Reported measurements

BaOsO3 (Pm-3m, 5 atoms per cell, polycrystal) | measured | unit-cell volume 65.24 Å³, or 13.05 Å³ per atom
ZnP2H7NO8 (P21/c, 76 atoms per cell, 298 K, diffraction) | measured | unit-cell volume 782.3 Å³, or 10.29 Å³ per atom
MnCO3 (calcite type (rhodochrosite), R-3c, hexagonal axes, Z = 6, 299 K, X-ray diffraction) | measured | unit-cell volume 309.6 Å³, or 10.32 Å³ per atom
Sn (I41/amd, 4 atoms per cell, diffraction) | measured | unit-cell volume 108.2 Å³, or 27.05 Å³ per atom
SmNi2Ge2 (CeAl2Ga2 type, I4/mmm, Z = 2) | measured | unit-cell volume 163.8 Å³, or 16.38 Å³ per atom
La4Si2S3O7 (I41/amd, 128 atoms per cell, diffraction) | measured | unit-cell volume 2105 Å³, or 16.44 Å³ per atom
TiGaCo2 (Fm-3m, 16 atoms per cell, diffraction) | measured | unit-cell volume 199.6 Å³, or 12.47 Å³ per atom
H10C4NClO (P-1, Z = 2, diffraction) | measured | unit-cell volume 313.8 Å³, or 9.23 Å³ per atom
LiMn2O4 (cubic spinel, Fd-3m, Z = 8, powder XRD) | measured | unit-cell volume 559.3 Å³, or 9.99 Å³ per atom
C8H7NO4S (P-1, 42 atoms per cell, 150 K, diffraction) | measured | unit-cell volume 429.3 Å³, or 10.22 Å³ per atom
CsMnP4O12 (P21, Z = 2, diffraction) | measured | unit-cell volume 511.7 Å³, or 14.21 Å³ per atom
PON9 (P21/c, 44 atoms per cell, 140 K, diffraction) | measured | unit-cell volume 618.6 Å³, or 14.06 Å³ per atom